Computed values

formula & symmetry & case & method & remark & result & experimental value \\
\hline
trigonal Mg₂MnO₃ & P3̄m1 & - & r2SCAN+U & - & formation energy -2.67 eV per atom & - \\
trigonal PdTe₂ & P3̄m1 & -1.2% (0001) biaxial strain & PBE & without LO-TO splitting & highest zone-center phonon 181 cm⁻¹ & - \\
monoclinic CsRbBr₆ & P2₁/m & - & r²SCAN & - & magnetic moment 0.00 μB per atom & - \\
tetragonal TaMnCo₂ & P4/mmm & - & r²SCAN & - & largest atomic moment 3.57 μB; magnetisation 1.31 T; size of the spin polarisation at Fermi level 70 %; lead of parallel spins over the best other order 13 meV per magnetic atom & - \\
hexagonal BN & P6̄m2 & ε_biax = +3% in the (0001) plane, all other strains zero & LDA & - & energy relative to the unstrained cell 50.68 meV/atom; mean in-plane stress, positive in tension 29.03 GPa & - \\
monoclinic Hg₆Sb₄O₅Br₈ & C2/c & - & r²SCAN & - & magnetic moment 0.00 μB per atom & - \\
tetragonal NaAgSe & P4/nmm & - & r²SCAN & - & electronic permittivity 6.92; lowest optical vibration at Γ 51 cm⁻¹; highest vibration at Γ, with the longitudinal shift 204 cm⁻¹; mean frequency of the polar vibrations 63 cm⁻¹ & - \\
HgZnS2 & P3m1 & - & TASK & - & calculated smallest direct gap 1.680 eV & - \\
Mo & - & - & r²SCAN & - & density of states within about 0.4 eV of the Fermi level 0.580 states/eV per atom & - \\
tetragonal Ba₂PbO₄ & I4/mmm & - & HSE06+D3 & - & formation energy -2.14 eV per atom & - \\
PtSn4-type IrSn₄ & - & - & r²SCAN & - & longest distance from Ir to its first shell of neighbours 2.764 Å & - \\
PdBi2 & I4/mmm & compare: structure & PBEsol & - & volume in PBEsol 24.10 Å³ per atom; formation energy in PBEsol -0.237 eV per atom & volume 24.46 Å³/atom (diffraction) \\